Calculated properties

In the lab, Al4SiC4 (P63mc) shows a smallest direct gap of 3.2 eV (hexagonal wurtzite-type Al4SiC4, phase modulated spectroscopic ellipsometry). HSE06 predicts that Al4SiC4 (space group P63mc) has a theoretical least direct gap of 2.66 eV.
r²SCAN+rVV10 gives C2H3CuN4S (space group P21/c) an electron mass within layers of 7.0 m_e, an electron density of states mass of 14 m_e, an effective density of conduction states at 300 K of 1.3e+21 per cm³, a distance to the next conduction band of 0.00 eV, a hole mass of 15 m_e and a hole mass within layers of 10 m_e.
r²SCAN+U shifted to the HSE06 gap predicts that Fe2Nb2O7 (space group C2/m) has a theoretical onset above band gap of 0.21 eV, an onset of direct absorption at 10 per μm of 4.18 eV, a direct absorption at 589 nm of 0.00 per μm and an efficiency of an ideal solar cell 0.5 μm thick by direct absorption of 7.7 %.
r²SCAN gives La2PtP2 (space group P63/mmc) a states at the Fermi level of 0.22 per eV per atom.
r²SCAN+rVV10 gives BiMgNi₂ (space group #143) (remark: the magnetic order is undecided) a largest atomic moment of 0.75 μB, a magnetisation of 0.10 T, a size of the spin polarisation at Fermi level of 31 % and a lead of parallel spins over the best other order of 0.0 meV per magnetic atom.
r²SCAN predicts that YRh2B2C (space group Fmmm) has a density of states within about 0.4 eV of the Fermi level of 0.340 states/eV per atom.
r²SCAN predicts that O₉P₃Sn (space group #149) has an electronic permittivity of 2.41, an ionic permittivity of 4.89, a refractive index of 1.55, a birefringence of 0.059, a reflectance below the gap of 0.047 and an electronic polarisability of 16.2 Å³ per formula unit.
As measured, LiInW2O8 (C2/c) has a density of 7.42 g/cm³ (X-ray density, X-ray diffraction). r²SCAN gives lithium indium double tungstate (space group #15) a density of 7.41 g/cm³, an energy above competing phases of -37 meV/atom and a cohesive energy of 5.84 eV/atom.
r²SCAN + spin-orbit coupling gives n-type carriers in BaO₈Si₃Zn (space group #2) a Seebeck coefficient at 600 K (doping 1e+18 per cm³) of -489 μV/K, a Seebeck coefficient at 600 K (doping 1e+19 per cm³) of -293 μV/K and a Seebeck coefficient at 600 K (doping 1e+20 per cm³) of -120 μV/K.
r²SCAN+U shifted to the HSE06 gap gives TlBe2WF8 (space group R-3) an onset of direct absorption at 1 per μm of 4.92 eV, a theoretical onset above band gap of 1.37 eV, an onset of direct absorption at 10 per μm of 6.13 eV, a direct absorption at 589 nm of 0.00 per μm and an efficiency of an ideal solar cell 0.5 μm thick by direct absorption of 0.0 %.
HSE06 + spin-orbit coupling predicts that electrons in NbP (space group I41md) has a Seebeck coefficient at 600 K (doping 1e+18 per cm³) of -11 μV/K, a Seebeck coefficient at 600 K (doping 1e+19 per cm³) of -15 μV/K, a Seebeck coefficient at 600 K (doping 1e+20 per cm³) of -53 μV/K and a Seebeck coefficient at 600 K (doping 1e+21 per cm³) of -78 μV/K.
HSE06 predicts that S₃SiSr (space group #12) has a theoretical least direct gap of 4.00 eV and a theoretical band gap with spin-orbit coupling of 3.63 eV.